DFT results

1. Y₂MnNi₉ (space group #123): r2SCAN meta-GGA cell volume per atom 13.1 Å³ per atom
2. InGa₂PSb₂ (space group #156), pressurized to 2 GPa: r2SCAN+SOC cell volume per atom 27.0 Å³ per atom
3. C₁₀H₁₂Br₄CoN₂ (space group #2): r2SCAN+rVV10 cell volume per atom 13.3 Å³ per atom
4. K₂CuH₂F₈ (space group #14): r2SCAN meta-GGA cell volume per atom 13.3 Å³ per atom
5. K3Sn2Br7 (space group I4/mmm): r2SCAN+rVV10 cell volume per atom 38.2 Å³ per atom
6. CaMg2Sb2 (space group I4/mmm): r2SCAN meta-GGA cell volume per atom 28.1 Å³ per atom; vs lab value: CaMg2Sb2 (P-3m1): volume 28.51 Å³/atom (diffraction)
7. SrMgAgZn (space group #160): WC cell volume per atom 24.9 Å³ per atom
8. 1T-Gd₂CCl₂: HSE06+D3(BJ) cell volume per atom 21.7 Å³ per atom; vs lab value: volume 23.20 Å³/atom (diffraction)
9. Ni6GeB2 (space group Immm): r2SCAN meta-GGA cell volume per atom 9.7 Å³ per atom
10. Nb₂W₄Mo₃ (space group #164): SG4 cell volume per atom 15.9 Å³ per atom
11. LiCaLuF₆ (space group #143), uniaxial [11̄00] strain of -0.8%: r2SCAN meta-GGA cell volume per atom 11.1 Å³ per atom
12. Cu2MgO3 (space group Pmmn): r2SCAN meta-GGA cell volume per atom 9.9 Å³ per atom; vs lab value: volume 9.94 Å³/atom (diffraction)
13. Sc₂SbP (space group #166): r2SCAN meta-GGA cell volume per atom 21.9 Å³ per atom
14. LaRhBi3 (space group Pbcm): r2SCAN+rVV10 cell volume per atom 27.1 Å³ per atom
15. potassium red bronze (KMo₃O₉): rev-vdW-DF2 cell volume per atom 13.7 Å³ per atom; vs lab value: volume 13.59 Å³/atom (diffraction)
16. Ca₂TaO₃ (space group #71), pressurized to 12 GPa: DFT (PBEsol) cell volume per atom 11.3 Å³ per atom
17. Y₃TiB₈ (space group #191): DFT (PBEsol) cell volume per atom 11.0 Å³ per atom
18. wurtzite BeO (space group P63mc), +0.75% biaxial strain in the (11-20) plane: PET-MAD-S 1.6+D3(BJ) (machine-learned potential) cell volume per atom 6.8 Å³ per atom; vs lab value: unstrained BeO (P63mc): volume 6.90 Å³/atom (diffraction)
19. Zr₃S₅Te (space group #156), pressurized to 6 GPa: rVV10 cell volume per atom 21.7 Å³ per atom
20. Sc₂SeSF₂ (space group #25), superlattice period 3 + 3: DFT (PBEsol) cell volume per atom 14.1 Å³ per atom
21. Ca₂Pt₅Cu₂In (space group #127): r2SCAN meta-GGA cell volume per atom 17.1 Å³ per atom
22. Mg6Ga5Sn (space group Cmmm): r2SCAN meta-GGA cell volume per atom 19.3 Å³ per atom
23. Au2SnSb (space group P-6m2): r2SCAN meta-GGA cell volume per atom 23.5 Å³ per atom
24. In₂AlSb₃ (space group #44): DFT (PBEsol) cell volume per atom 32.7 Å³ per atom
25. NASICON-type calcium titanium phosphate: r2SCAN meta-GGA cell volume per atom 12.8 Å³ per atom
26. Zr5NbRh4 (space group P4/mmm): r2SCAN meta-GGA cell volume per atom 18.1 Å³ per atom
27. Ni₃VTe₂S₂ (space group #35): r2SCAN meta-GGA cell volume per atom 20.3 Å³ per atom
28. C₁₈H₈N₄O₂ (space group #12), pressurized to 4 GPa: HSE06+D3(BJ) cell volume per atom 8.3 Å³ per atom; vs lab value: C18H8N4O2 (C2/m) at ambient pressure: volume 10.04 Å³/atom (296 K, diffraction)
29. Ti₃FeCoZn (space group #139): DFT (PBEsol) cell volume per atom 13.3 Å³ per atom
30. HfTiMoAu (space group #99): DFT-LDA cell volume per atom 16.7 Å³ per atom
31. SrNiRuO₆ (space group #5): r2SCAN+U cell volume per atom 12.9 Å³ per atom
32. Sc₃RuB₇ (space group #63): r2SCAN meta-GGA cell volume per atom 10.2 Å³ per atom